With MACE-MPA-0 (machine-learned potential), we obtain for ordered Cs<sub>1.5</sub>Li<sub>1.5</sub>Bi (R-3m, rhombohedral) a V/N of 42.4 Å3/atom.
With r2SCAN, we obtain for Al<sub>2</sub>CoIr<sub>2</sub>MnTi<sub>2</sub> (P-4m2, tetragonal) a V/N of 13.9 Å3/atom.
With AM05, we obtain for KO<sub>6</sub>Ru<sub>2</sub>Sc (P4/mmm, tetragonal) (at a pressure of 6 GPa) a V/N of 11.0 Å3/atom.
Calculations on Cd<sub>6</sub>SSe<sub>3</sub>Te<sub>2</sub> (P31m, trigonal) with Stillinger-Weber (force field) yield a V/N of 29.1 Å3/atom.
Calculations on ZnHg2S2Se (C2) with PET-OMAD-S (machine-learned potential) yield a V/N of 22.3 Å3/atom.
Calculations on Mg2Zr2N (P-3m1) with vdW-DF-cx yield a V/N of 18.8 Å3/atom.
Calculations on AsGeSc<sub>4</sub>Se<sub>2</sub> (P2/m, monoclinic) with r2SCAN yield a V/N of 20.7 Å3/atom.
Calculations on hexagonal close-packed lead (initial structure: hcp) with PBEsol yield a V/N of 29.7 Å3/atom. In the lab, it shows a volume of 29.31 Å³/atom (diffraction).